According to r²SCAN+rVV10 shifted to the HSE06 gap, AuS2Cl2 (P-1) has a refractive index at 589 nm (at 37° from c) of 2.32, a refractive index at 589 nm (at 55° from a) of 2.01 and a refractive index at 589 nm (at 45° from a) of 2.75.
According to DFT-r2SCAN, SrPdPuO6 (P-31c) has a hole mass (in the ab plane) of 30 m_e.
According to r²SCAN+rVV10, a hexagonal Zr5Al3C (10-11)/SiC (110) [F-43m] stack (remark: this method failed a lab check: work of separation) has a work of separation of 3.42 J/m².
According to r²SCAN with spin–orbit coupling, valence-band holes in LiSrBi (Pnma) (remark: The undoped crystal's own electrons and holes change the coefficient by 10 μV/K or more up to 10¹⁸ per cm³ at 600 K and up to 10¹⁹ at 900 K, and the second set's often at heavier doping and lower temperature too. Those values hang on the gap, and on giving electrons and holes the same relaxation time. r2SCAN usually makes a gap too narrow) has a Seebeck coefficient at 600 K (doping 1e+18 per cm³) of 351 μV/K, a Seebeck coefficient at 600 K (doping 1e+19 per cm³) of 247 μV/K and a Seebeck coefficient at 600 K (doping 1e+20 per cm³) of 103 μV/K.
According to DFT (LDA), MgCdZnSeS2 (C2) has a volume of 22.8 Å³/atom.
According to r²SCAN+U+rVV10, RbTlMoBr6 (P-31c) has a field gradient Vzz (Rb) of -1.17 ×10²¹ V/m², a field gradient's asymmetry (Rb) of 0.00, a quadrupole coupling size (Rb) of 3.79 MHz, a highest NQR line (Rb) of 1.90 MHz, a field gradient Vzz (Tl) of 6.54 ×10²¹ V/m² and a field gradient's asymmetry (Tl) of 0.00.
According to DFT-r2SCAN, the (110) facet of Dy2Ni2PbSb (P-4m2) (spin polarization neglected) has a work function of 3.88 eV.
Experiment gives In0.5Ga0.5N (alloy, wurtzite, P63mc) a band gap of 1.75 eV (film, 295 K, optical absorption). According to HSE06@PBE, InGaN2 (R3m) has a theoretical smallest direct gap of 1.152 eV.
According to r²SCAN+U, CrV2O6 (P42/mnm) has a quadrupole coupling size (V) of 4.80 MHz and a highest NQR line (V) of 1.00 MHz.
At the r²SCAN with spin–orbit coupling level, valence-band holes in Sc2Ir5SiB2 (P4/mbm) (remark: The undoped crystal's own electrons and holes change the coefficient by 10 μV/K or more up to 10²¹ per cm³ at 300 K, up to 10²¹ at 600 K and up to 10²¹ at 900 K, and the second set's often at heavier doping and lower temperature too. Those values, of which some even have their sign reversed, hang on the overlap, and on giving electrons and holes the same relaxation time. r2SCAN can close a real gap. HSE06 gives these bands no gap) shows a Seebeck coefficient at 600 K (doping 1e+18 per cm³) of -38 μV/K, a Seebeck coefficient at 600 K (doping 1e+19 per cm³) of -38 μV/K, a Seebeck coefficient at 600 K (doping 1e+20 per cm³) of -39 μV/K and a Seebeck coefficient at 600 K (doping 1e+21 per cm³) of -49 μV/K.
According to r²SCAN+rVV10, Mn(SeO4)2 (C2/m) has a field gradient Vzz (Mn) of -1.60 ×10²¹ V/m², a field gradient's asymmetry (Mn) of 0.19, a quadrupole coupling size (Mn) of 12.8 MHz, a highest NQR line (Mn) of 3.81 MHz, a field gradient Vzz (Se) of -10.6 ×10²¹ V/m² and a field gradient's asymmetry (Se) of 0.08.
According to r²SCAN+rVV10, Cu3NbTe2Se2 (Cmm2) (300 K) has a frequency below which heat is carried (50%) of 36 cm-1 and a frequency below which heat is carried (90%) of 67 cm-1.
According to r²SCAN+U+rVV10, NiSn2O5 (Pm) has a theoretical least direct gap of 0.78 eV.
According to r²SCAN+rVV10, AgInSbSe4 (Imma) has a mean Bader basin volume (Ag) of 23.7 Å³, a mean Bader basin volume (In) of 16.8 Å³, a mean Bader basin volume (Sb) of 20.6 Å³ and a mean Bader basin volume (Se) of 30.6 Å³.
According to DFT-r2SCAN, BaIn3 (Cmcm) has a field gradient Vzz (Ba) of -2.35 ×10²¹ V/m², a field gradient's asymmetry (Ba) of 0.40, a quadrupole coupling size (Ba) of 13.4 MHz and a highest NQR line (Ba) of 6.88 MHz.
According to DFT-r2SCAN, La3MnAlS7 (P63) (600 K) has a lattice thermal conductivity (a) of 0.93 W/(m K), a lattice thermal conductivity (b) of 0.93 W/(m K) and a lattice thermal conductivity (c) of 1.2 W/(m K).